Ag2 Ca1 Cl6 Hg1 in R3̄, #148, temperature: 300
functional: PET-OMAD, anharmonic (SCPH), at 300 K (on a structure that the potential relaxed and DFT didn't)
MLIP-based SCPH volume V at T = 300 K: 25.03 A^3/atom
vibrational entropy at 300 K from SCPH with a machine-learning potential: 437 J/(mol K)

rhombohedral lanthanum chromite (LaCrO3)
functional: harmonic phonons (r2SCAN+U, with PBE+U's Born charges)
lattice vibrational entropy at 298 K from r²SCAN+U harmonic phonons: 102.0 J/(mol K)
min ω_ph(q) over cell-doubling q (r2SCAN+U, < 0 if imaginary): 63 cm^-1
ω_upper/ω_lower of the lowest-lying phonon gap (r2SCAN+U, 1 if none): 1.06
ω_max(Γ) (r2SCAN+U, no LO-TO splitting): 744 cm^-1
frequency of the most unstable phonon mode from r²SCAN+U (negative, or 0 if all modes are stable): 0 cm^-1
lowest q = 0 optical phonon wavenumber at the r2SCAN+U level (negative for an unstable mode): 46 cm^-1

Ge3 P4 Pd1 in I4̄2m, #121
functional: a learned potential, quasi-harmonic to first order, at constant pressure, on a structure that the potential relaxed and DFT didn't
heat capacity at constant pressure at 300 K by a learned potential: 175.2 J/(mol K)

LiBeP in P4/nmm
functional: DFT-PBEsol
lowest zone-center optical phonon frequency (negative if imaginary): 196.5 cm^-1
average linear thermal expansion coefficient at 300 K: 17.08 ppm/°C
linear thermal expansion coefficient perpendicular to the c axis at 300 K: 16.06 ppm/°C
CTE ∥ c at 300 K: 19.14 ppm/°C
heat-capacity-weighted average of the mode Grüneisen parameters at 300 K: 1.266
constant-pressure heat capacity (Cp) at 300 K: 60.75 J/(mol K)

sodium chloride (NaCl), under 6 GPa pressure
functional: DFT (LDA)
average linear thermal expansion coefficient at 300 K: 17.19 ppm/°C
heat-capacity-weighted average of the mode Grüneisen parameters at 300 K: 1.419
constant-pressure heat capacity (Cp) at 300 K: 47.08 J/(mol K)
entropy at 298.15 K: 58.54 J/(mol K)
experimental value: NaCl (Fm-3m) at ambient pressure: Grüneisen parameter 1.62 (298.15 K, thermodynamic), heat capacity 50.5 J/(mol K) (298 K); NaCl (cubic, Fm-3m) at ambient pressure: linear thermal expansion coefficient 40 10⁻⁶/K (single crystal, 298 K); NaCl (halite, Fm-3m) at ambient pressure: standard entropy 72.13 J/(mol K) (298 K)

Cu2 Hf1 In1 in Fm3̄m, #225
functional: PET-OMAD-S (machine-learned potential)
lowest zone-center optical phonon frequency (negative if imaginary): 133.7 cm^-1
average linear thermal expansion coefficient at 300 K: 13.98 ppm/°C
heat-capacity-weighted average of the mode Grüneisen parameters at 300 K: 2.079
constant-pressure heat capacity (Cp) at 300 K: 98.92 J/(mol K)
entropy at 298.15 K: 156.32 J/(mol K)

Mg2 Pd1 Pt1 in I4/mmm, #139
functional: PBEsol, harmonic
upper bound over lower bound of the lowest phononic bandgap from DFT-PBEsol (taken as 1 without a gap): 1.58
zero-point vibrational energy calculated with PBEsol: 35.0 meV atom⁻¹
harmonic lattice entropy at 298 K from PBEsol phonons: 128.4 J/(mol K)

La1 Li1 S2 in P3m1, #156
functional: a learned potential, harmonic, on a structure that the potential relaxed and DFT didn't
ω_upper/ω_lower of the lowest phonon gap (MLIP, 1 if none): 1.22
MLIP zero-point energy E_ZPE: 36.8 meV atom⁻¹
vibrational entropy at 298 K from a machine-learning potential: 122.4 J/(mol K)